Calculated properties

When C₁₀H₁₄F₆N₂O₄V₂ [#2] is calculated with r2SCAN+rVV10, the carbon 2p occupation number per atom is 2.5, the band center ε_2p − E_VBM of occupied C states is -6.36 eV, the oxygen 2p occupation number per atom is 4.8, the band center ε_2p − E_VBM of occupied O states is -4.71 eV, the fluorine 2p occupation number per atom is 5.6 and the band center ε_2p − E_VBM of occupied F states is -4.92 eV.
We ran HSEsol on the (001) surface of Sr2Sn [Pnma] (10.0 Å film) and found that its theoretical minimum vertical band gap is 0.476 eV.
We ran DFT-HSE06 on HfO₂ [#205] and found that its theoretical min. direct gap is 6.13 eV. Experiment gives HfO2 (phase not stated) a smallest direct gap of 5.9 eV.
We ran r2SCAN+rVV10 on CaGaBi2 [P4/nmm] and found that its volume is 28 Å^3/atom.
We ran r2SCAN+rVV10 shifted to the HSE06 gap on C₈H₆O₅Zn [#15] and found that its lowest photon energy with direct absorption coefficient α_dir ≥ 1 μm⁻¹ is 4.06 eV, its theoretical excess of the optical onset over the energy gap is 0.02 eV, its lowest photon energy with direct absorption coefficient α_dir ≥ 10 μm⁻¹ is 4.36 eV, its direct-transition absorption coefficient α(589 nm) is 0.00 per μm and its photovoltaic efficiency limit of a 0.5 μm film from direct optical transitions is 0.0 %.
We ran DFT-r2SCAN on Cr₂MnGaN [#25] and found that its volume scaling exponent of the magnetic moment is 1.17 and its B is 109 GPa.
When ZrTa₂Pt₂Se₁₀ [#156] is calculated with r2SCAN+D3(BJ), the lattice parameter a is 3.639 Å and the c-axis length is 29.69 Å.
We ran DFT-HSE06 on Na2CePaSe4 [P2/m] and found that its theoretical energy gap is 0.0 eV.
When a substitutional Sr impurity at the Sc site (Sr_{Sc}) in AlB2-type ScB₂ (1 out of 8) is calculated with SCAN+rVV10 (remark: doubtful: it includes the strain energy of another functional's geometry), the energy of substitution is 4.8 eV.
When Y2AgSi [Amm2] is calculated with HSE03, the mean density of states in a window of roughly ±0.2 eV centred on E_F is 0.568 states/eV per atom and the average electron speed at the Fermi level is 3.065 10⁵ m/s.
We ran DFT-r2SCAN on VCuSn₂ [#129] and found that its V-3d N(E_F) per eV per V atom is 1.05, its Cu-3d N(E_F) per eV per Cu atom is 0.086, its Sn-5s N(E_F) per eV per Sn atom is 0.053 and its Sn-5p N(E_F) per eV per Sn atom is 0.25.
We ran DFT-r2SCAN on La₄RhPt [#15] and found that its density of states at the Fermi level is 1.01 per eV per atom.
When CuAu-I-type MnPd is calculated with DFT-r2SCAN, the average Bader charge of Mn is 0.77 e and the average Bader charge of Pd is -0.77 e.
When AgPd₆Se₈ [#148] is calculated with DFT-r2SCAN, the Ag-4d N(E_F) per eV per Ag atom is 0.046, the Pd-4d N(E_F) per eV per Pd atom is 0.45 and the Se-4p N(E_F) per eV per Se atom is 0.52.
We ran DFT-r2SCAN on WIr₃ [#59] and found that its average Bader charge of W is 1.33 e and its average Bader charge of Ir is -0.44 e.
We ran r2SCAN with HSE06 band edges on H at an interstitial site (Hᵢ) in Bi₂P₄O₁₃ [#15] (growth conditions giving the lowest defect formation energy) and found that its midgap formation energy is 1.12 eV.
When Ba₂Zn₂P₂O [#12] (temp. 300 K) is calculated with DFT-r2SCAN, the size of cubic forces relative to harmonic forces in per cent for classical thermal motion is 22, the 100 × τ_4ph⁻¹/τ_total⁻¹ for heat-carrying modes is 7 and the coherence contribution to lattice thermal conductivity in percent is 5.
We ran DFT-PBEsol on Mn₂₃C₆ [#225] (under 1.5 GPa pressure) (remark: doubtful) and found that its volume is 9 Å^3/atom. In experiments on Mn23C6 (Fm-3m) at ambient pressure, the volume is 10.25 Å³/atom (298 K, diffraction).
When interstitial O (Oᵢ) in Y₂MoO₃(SeO₃)₃ [#2] (growth conditions giving the lowest defect formation energy) is calculated with r2SCAN with HSE06 band edges (remark: further charges may be stable), the charge-state +1 formation energy (E_F at the VB maximum) is 1.67 eV and the charge-state -2 formation energy (E_F at the VB maximum) is 7.68 eV.
We ran r2SCAN+rVV10 on TlTaSe3 [Pnma] and found that its formation energy from the elements is -0.8 eV atom⁻¹.
When ordered W₀.₅Mo₀.₅S₂ [#187] (carriers: holes) is calculated with a model fitted to full electron-phonon transport (PBEsol, on bands fitted to HSE06's), the peak directionally averaged thermoelectric power factor for holes, predicted by a model fit to full matrix elements is 30 μW/(cm K²).
When LuBi(BO₃)₂ [#148] is calculated with DFT-r2SCAN, the ratio of bulk to shear moduli (K/G) is 2.50, the v_l is 5.67 km/s, the shear sound velocity is 2.90 km/s, the average acoustic velocity is 3.24 km/s, the T_D is 421 K and the minimum lattice contribution to the thermal conductivity is 1.2 W/mK.
When BaFePu₂N₄ [#63] is calculated with DFT-r2SCAN, the plutonium 5f occupation number per atom is 5.0, the E_F-referenced center of mass of the occupied Pu 5f partial DOS is -1.47 eV, the nitrogen 2p occupation number per atom is 4.0 and the E_F-referenced center of mass of the occupied N 2p partial DOS is -3.12 eV.
We ran DFT-r2SCAN on YPd₂Zn₅ [#71] and found that its Y-4d N(E_F) per eV per Y atom is 0.77, its Pd-4d N(E_F) per eV per Pd atom is 0.15 and its Zn-3d N(E_F) per eV per Zn atom is 0.007.